{"compound": "rhombohedral Al2Mg7Ca3", "space_group": "R-3m, No. 166", "method": "r²SCAN", "resistivity times mean free path along worst axis [×10⁻¹⁶ Ω m²]": 23.3}
{"compound": "BaSb2S4", "space_group": "Cc", "system": "121Sb Mössbauer spectrum", "method": "r²SCAN+rVV10", "mean isomer shift against InSb [mm/s]": -5.87}
{"compound": "orthorhombic HfO2 (hafnium(IV) oxide)", "space_group": "Pca21, No. 29", "system": "Mg-on-Hf substitution neighboring a Sc-on-Hf substitution (Mg_Hf–Sc_Hf)", "method": "PBE0", "remark": "the host may rearrange around Mg_Hf–Sc_Hf(+1)", "transition level above valence band (+1/0) [eV]": 0.88}
{"compound": "rhombohedral Ru3Ti2As2", "space_group": "R3m, No. 160", "system": "300 K", "method": "r²SCAN", "cubic forces at classical thermal displacements percent of harmonic": 13, "four phonon percent of heat carrying phonons scattering": 5, "tunnelling percent of conductivity": 1}
{"compound": "C10H18O4Pb", "space_group": "P-1", "system": "electrons", "method": "HSE06 + spin-orbit coupling", "remark": "The electrons are so heavy that they may hop rather than move in bands, which the calculation assumes", "highest power factor over relaxation time (300 K) [×10¹⁰ W/(m K² s)]": 3.4, "highest power factor over relaxation time (600 K) [×10¹⁰ W/(m K² s)]": 4.3, "highest power factor over relaxation time (900 K) [×10¹⁰ W/(m K² s)]": 4.6}
{"compound": "SrFeRhSi2", "space_group": "I-4m2", "method": "r²SCAN", "mean Bader charge (Sr) [e]": 1.37, "mean Bader charge (Fe) [e]": 0.02, "mean Bader charge (Rh) [e]": -1.19, "mean Bader charge (Si) [e]": -0.10}
{"compound": "monoclinic La2Se3 (dilanthanum triselenide)", "space_group": "C2/m, No. 12", "method": "vdW-DF-cx", "remark": "doubtful: it includes the strain energy of another functional's geometry", "formation energy [eV per atom]": -1.95, "lab value": "La2Se3 (cubic, I-43d): formation enthalpy -933 kJ/mol, or -1.934 eV/atom (298 K)"}
{"compound": "cubic RuAlBa2O6", "space_group": "Fm-3m, No. 225", "method": "r²SCAN", "distance to the next valence band of its spin [eV]": 0.32}
{"compound": "V12CoSi3", "space_group": "Pmmm", "method": "r²SCAN", "states at the Fermi level per eV per atom of its element (V 3d)": 1.02, "states at the Fermi level per eV per atom of its element (Co 3d)": 0.54, "states at the Fermi level per eV per atom of its element (Si 3p)": 0.15}
{"compound": "FrAm(PO4)2", "space_group": "C2/m", "method": "r²SCAN", "magnetisation [T]": 0.21}
{"compound": "bilayer MnI2", "method": "r²SCAN+rVV10", "remark": "this method failed a lab check: normal stiffness", "normal stiffness [GPa/nm]": 35.1}
{"compound": "monoclinic Sr2SnO9P2", "space_group": "C2/c, No. 15", "method": "r²SCAN", "rms displacement along one axis at 298 K (Sr) [Å]": 0.097, "rms displacement along one axis at 298 K (Sn) [Å]": 0.065, "rms displacement along one axis at 298 K (P) [Å]": 0.069, "rms displacement along one axis at 298 K (O) [Å]": 0.096}
{"compound": "chalcopyrite ZnSnAs2", "space_group": "I-42d", "system": "+0.5% biaxial strain in the (001) plane", "method": "HSE06", "lowest optical phonon at the zone centre (negative if imaginary) [cm⁻¹]": 66.75}
{"compound": "tetragonal NiIr4Ca2P3", "space_group": "P-4m2, No. 115", "system": "Mn-on-Ir substitution (Mn_Ir) (site 3 of 3), 1/12 substitution", "method": "PBEsol", "remark": "doubtful: it relaxed to a cell whose proportions differ from the given one's by over 8%", "substitution energy [eV]": 0.54}
{"compound": "orthorhombic FeNbGe", "space_group": "Amm2, No. 38", "system": "neutral Nb monovacancy (V_Nb), 2a site (0, 0, 0), Nb-rich conditions", "method": "r²SCAN", "unrelaxed formation energy [eV]": 2.39, "change of net moment [μB]": 0.8}
{"compound": "tetragonal AgPd2Zr", "space_group": "I4/mmm, No. 139", "method": "EAM (force field)", "lowest optical phonon at the zone centre (negative if imaginary) [cm⁻¹]": 129.7}
{"compound": "Co3N", "space_group": "P6322", "method": "r²SCAN", "compliances at 0 K (S11 + S12) [1/TPa]": 3.32, "compliances at 0 K (S13) [1/TPa]": -1.51, "compliances at 0 K (S33) [1/TPa]": 4.58}
{"compound": "monoclinic Co2NbZr", "space_group": "P21/m, No. 11", "method": "r²SCAN", "field gradient Vzz (Zr) [×10²¹ V/m²]": -1.01, "field gradient's asymmetry (Zr)": 0.35, "quadrupole coupling size (Zr) [MHz]": 4.32, "highest NQR line (Zr) [MHz]": 1.27, "field gradient Vzz (Nb) [×10²¹ V/m²]": -3.36, "field gradient's asymmetry (Nb)": 0.48}
{"compound": "β-(AlxGa1−x)2O3 (x = 0.125)–β-Al0.75In0.5Ga0.75O3 heterointerface on β-Ga2O3(001)", "method": "a dielectric-dependent hybrid + spin-orbit coupling", "remark": "this method failed a lab check: barrier for holes", "hole barrier from the first layer into the second [eV]": -0.116}
{"compound": "orthorhombic CoSmC2", "space_group": "Amm2, No. 38", "method": "r²SCAN", "phonon energy below which half of the resistivity at 77 K lies [meV]": 16}
{"compound": "a-Si31.4P1.7O66.9", "method": "r²SCAN+rVV10", "remark": "a learned potential made the glass", "density [g/cm³]": 2.24}
{"compound": "monoclinic Ba3Si2As4", "space_group": "C2/c, No. 15", "system": "Ge-on-As substitution (Ge_As), 8f site at (0.25, 0.2, 0.29)", "method": "r²SCAN+rVV10 with HSE06 band edges", "zero phonon line (hole capture at charge -1) [eV]": 0.85, "relaxation energy (hole capture at charge -1) [eV]": 0.23, "mean phonon energy (hole capture at charge -1) [meV]": 26, "lower bound on the Huang Rhys factor (hole capture at charge -1)": 8.9, "classical barrier to nonradiative capture (hole capture at charge -1) [eV]": 0.41, "emission peak if radiative (hole capture at charge -1) [eV]": 0.62}
{"compound": "monoclinic In2Ni8Sb", "space_group": "C2/m, No. 12", "method": "r²SCAN", "quadrupole coupling size (Sb) [MHz]": 65.0, "highest NQR line (Sb) [MHz]": 18.9}
{"compound": "P-4m2 InGaSb2(100) [zincblende (110)] with a Pm-3m VRh3(110) overlayer", "method": "r²SCAN+rVV10", "shortest distance across [Å]": 2.49, "interface dipole [eV]": -0.18}
{"compound": "Fm-3m Mg2Si(110) on F-43m AlSb(110)", "method": "r²SCAN+rVV10", "work of separation [J/m²]": 1.62, "shortest distance across [Å]": 2.49, "interface dipole [eV]": -0.64}
{"compound": "Mg2STe", "space_group": "I-42d", "method": "PBEsol", "lowest optical phonon at the zone centre (negative if imaginary) [cm⁻¹]": 63.41, "mean lattice thermal conductivity at 300 K [W/(m K)]": 6.390, "lattice thermal conductivity across the c axis at 300 K [W/(m K)]": 6.482, "lattice thermal conductivity along the c axis at 300 K [W/(m K)]": 6.207, "mean lattice thermal conductivity at 300 K with a single isotope of each element [W/(m K)]": 6.595}
{"compound": "orthorhombic In4PtRhSr2", "space_group": "Amm2, No. 38", "method": "r²SCAN", "unscreened plasma energy of free electrons [eV]": 4.29, "least unscreened plasma energy over polarisations [eV]": 3.44, "lowest plasmon [eV]": 11.63, "plasmonic quality −ε1/ε2 at 633 nm": 0.20, "sunlight absorbed by an opaque piece [%]": 42, "daylight through a 10 nm film [%]": 33}
{"compound": "orthorhombic Sn4Se3Te", "space_group": "Cmmm, No. 65", "system": "biaxial ε∥ = -1.2%, (010) plane", "method": "r²SCANh", "computed smallest direct gap [eV]": 0.220}
{"compound": "monoclinic Os3Sn15O14", "space_group": "Cm, No. 8", "method": "HSE06", "computed least direct gap [eV]": 2.57, "computed band gap with spin-orbit coupling [eV]": 2.45, "computed least direct gap with spin-orbit coupling [eV]": 2.56}
{"compound": "hexagonal BeAcGe", "space_group": "P63/mmc, No. 194", "method": "r²SCAN", "largest atomic moment [μB]": 0.15, "magnetisation [T]": 0.10, "size of the spin polarisation at Fermi level [%]": 25}
{"compound": "2H ε-gallium monoselenide", "system": "C-on-Se substitution (C_Se) (site 1 of 2), 1/16 substitution", "method": "HSE06+D3(BJ)", "computed widest gap near the Fermi level [eV]": 1.131, "computed gap between filled and empty levels [eV]": 0.740, "lab value": "undoped GaSe (P-6m2): band gap 2.0 eV (300 K)"}
{"compound": "orthorhombic SrAl2S4 (strontium thioaluminate)", "space_group": "Fddd, No. 70", "system": "(010) facet, half a plane of Sr termination above S, from the bulk band edges", "method": "HSE06", "surface ionization energy [eV]": 6.65}